With PBEsol, we obtain for LaMo2B2 in I4/mmm a density of 7.726 g/cm^3, a nearest-neighbor distance averaged over all atoms of 2.463 angstrom, an a-axis length of 3.692 angstrom, a c-axis lattice parameter of 11.12 angstrom and an average of the 4 shortest interatomic distances from the Mo site of 2.346 angstrom.
With r2SCAN, we obtain for La2PbS4 in I-42d a density of 5.95 g/cm^3, an energy above the convex hull of competing phases of 14 meV per atom and an E_coh of 5.19 eV/atom.
With r2SCAN, we obtain for BeMgK2P2 in Ibam a density of 2.16 g/cm^3 and an E_coh of 2.95 eV/atom.
Calculations on KAs4O6Br in P6/mmm with r2SCAN+rVV10 yield a density of 4.06 g/cm^3, an energy above the convex hull of competing phases of -29 meV per atom and an E_coh of 4.09 eV/atom.
Calculations on zircon-type lutetium orthovanadate in I4_1/amd with PBEsol yield a density of 6.319 g/cm^3, a nearest-neighbor distance averaged over all atoms of 1.798 angstrom, an a-axis length of 7.018 angstrom, a c-axis lattice parameter of 6.187 angstrom and an average of the 4 shortest interatomic distances from the V site of 1.709 angstrom. Experimentally, it has a density of 6.266 g/cm³ (zircon-type, single crystal, 296 K, X-ray density, single-crystal X-ray diffraction) and a = 7.027, c = 6.231 Å (295 K, powder XRD).
With r2SCAN, we obtain for Ta2Ni3Si in P63/mmc (no spin) a density of 12.30 g/cm^3, an E_coh of 6.24 eV/atom and an electronic DOS g(EF) of 1.204 per eV per atom.
Calculations on CuYS2 in P2_12_12_1 with r2SCAN+rVV10 yield a density of 4.55 g/cm^3, an energy above the convex hull of competing phases of 65 meV per atom and an E_coh of 5.22 eV/atom.
Calculations on Sn2Nb3Ti3 in C222_1 with PBE yield a density of 7.44 g/cm^3, an energy above the convex hull of competing phases of -2 meV per atom, an E_coh of 5.63 eV/atom and an electronic DOS g(EF) of 1.46 per eV per atom.
With r2SCAN, we obtain for Li2BC in R3m a density of 1.53 g/cm^3, an energy above the convex hull of competing phases of 13 meV per atom, an E_coh of 4.56 eV/atom and an electronic DOS g(EF) of 0.14 per eV per atom.
With r2SCAN+rVV10, we obtain for Rb2CuRhF6 in Fm-3m a density of 5.32 g/cm^3 and an E_coh of 4.01 eV/atom.
With r2SCAN+D4, we obtain for Zn2(PO4)(OH) in P-1 a density of 4.21 g/cm^3 and an energy above the convex hull of competing phases of -19 meV per atom. Experimentally, it has a density of 4.21 g/cm³ (tarbuttite, X-ray density).
With r2SCAN, we obtain for Ac3K2Te4 in P-3m1 a density of 5.28 g/cm^3, an energy above the convex hull of competing phases of 25 meV per atom, an E_coh of 3.93 eV/atom and an electronic DOS g(EF) of 0.45 per eV per atom.
With r2SCAN, we obtain for Lu2Ni2Pb in Immm a density of 11.63 g/cm^3, an energy above the convex hull of competing phases of 84 meV per atom, an E_coh of 4.59 eV/atom and an electronic DOS g(EF) of 0.54 per eV per atom.
Calculations on NbZnB in Cmcm with r2SCAN yield a density of 7.42 g/cm^3, an energy above the convex hull of competing phases of 148 meV per atom, an E_coh of 5.12 eV/atom and an electronic DOS g(EF) of 0.48 per eV per atom.
With r2SCAN, we obtain for Co2MgY in Pmma a density of 5.23 g/cm^3, an E_coh of 3.92 eV/atom and an electronic DOS g(EF) of 0.55 per eV per atom.
With r2SCAN, we obtain for Fe3Mn4CaO12 in Im-3 a density of 5.29 g/cm^3, an energy above the convex hull of competing phases of 91 meV per atom, an E_coh of 5.14 eV/atom and an electronic DOS g(EF) of 0.27 per eV per atom.